Computed values

formula & symmetry & system & functional & remark & result & measured \\
\hline
Sr$_3$Zn$_2$In$_9$ & Immm & - & r²SCAN & - & real dielectric function ε$_1$(633 nm) -9.6; imaginary part of the dielectric constant at a wavelength of 633 nm 25 & - \\
TlLaOSe & C2/m & - & r2SCAN+rVV10 & - & 4f-projected electron count per La site in the occupied bands 0.2; VBM-referenced center of mass of the occupied La 4f partial DOS -2.32 eV; 2p-projected electron count per O site in the occupied bands 4.6; VBM-referenced center of mass of the occupied O 2p partial DOS -2.99 eV; 4p-projected electron count per Se site in the occupied bands 4.6; VBM-referenced center of mass of the occupied Se 4p partial DOS -1.41 eV & - \\
BaMgPdGa & R3m & - & r²SCAN & - & EFG tensor eigenvalue V$_{zz}$ for Ga 9.54 ×10²¹ V/m²; Ga quadrupolar asymmetry parameter η$_Q$ 0.00; magnitude of the Ga quadrupole coupling constant 39.4 MHz; highest zero-field quadrupole resonance frequency of the Ga nuclei 19.7 MHz & - \\
CsCl-type ScRh & - & - & BLYP & - & lattice constant a 3.269 Å & a = 3.206 Å (experimental lattice constant quoted from earlier work) \\
Ti$_3$Ir$_2$Pt & P4/mmm & - & r²SCAN & - & mean atomic volume 15.1 Å³ per atom & - \\
ordered W$_{0.75}$Mo$_{0.25}$C & P$\bar{6}$m2 & neutral C vacancy (next to 3 Mo and 3 W), 32-atom cell & HSE & - & D(E) averaged from about 0.4 eV below to about 0.4 eV above E$_F$ 0.147 states/eV per atom & - \\
B1 PbTe & - & mobile electrons & r2SCAN + SOC & The undoped crystal's own electrons and holes change the coefficient by 10 μV/K or more up to 10¹⁸ per cm³ at 300 K, up to 10¹⁹ at 600 K and up to 10¹⁹ at 900 K, and the second set's often at heavier doping and lower temperature too. Those values hang on the gap, and on giving electrons and holes the same relaxation time. r2SCAN usually makes a gap too narrow. HSE06 gives these bands a gap of 0.19 eV & (S²σ/τ)_max at T = 300 K 6.3 ×10¹⁰ W/(m K² s); (S²σ/τ)_max at T = 600 K 27 ×10¹⁰ W/(m K² s); (S²σ/τ)_max at T = 900 K 61 ×10¹⁰ W/(m K² s) & - \\
SrV$_2$PdO$_8$ & P$\bar{3}$ & - & r²SCAN & - & lowest zone-centre optic mode frequency (negative when imaginary) 55.78 1/cm; direction-averaged optical dielectric constant 5.382; long-wavelength index of refraction (isotropic average) 2.320; double refraction (n$_e$ − n$_o$) -0.242 & - \\
Y$_2$AgAuS$_4$ & P$\bar{6}$m2 & - & r²SCAN & - & electronic band gap at the r2SCAN level without SOC 2.14 eV & - \\
Nb$_4$C$_2$SiGe & P$\bar{6}$m2 & (11$\bar{2}$0) slab, 8.0 Å film & HISS & - & computed E$_{gap}$ 0.00 eV & - \\
Sc$_2$ZrN & Immm & (011) slab, top layer Sc, then N and, on the other side, top layer Zr, then Sc & r²SCAN & - & mean surface energy γ 1.66 J/m²; mean tensile surface stress τ (in-plane average) 1.7 N/m & - \\
SrCaWO$_5$ & P1 & - & mBEEF & doubtful & CBM effective mass 4.07 m0 & - \\
Pb3SeTe2 & Pmmn & - & r²SCAN & - & computed E$_{gap}$ 0.94 eV & - \\
ordered Ga$_{0.25}$Al$_{0.75}$P & P$\bar{4}$3m & substitutional O on the P site & HSE & - & luminescence band width at 300 K for capture of a hole by the defect with charge 0 0.42 eV & - \\
SrMgInZn & R3m & - & HSE & without LO-TO splitting & highest phonon wavenumber at q = 0 (without LO–TO splitting) 248 1/cm & - \\
CuSbTe & Pnma & (100) slab, 12.8 Å film & LDA & doubtful: it includes the strain energy of another functional's geometry & surface formation energy 0.45 J/m² & - \\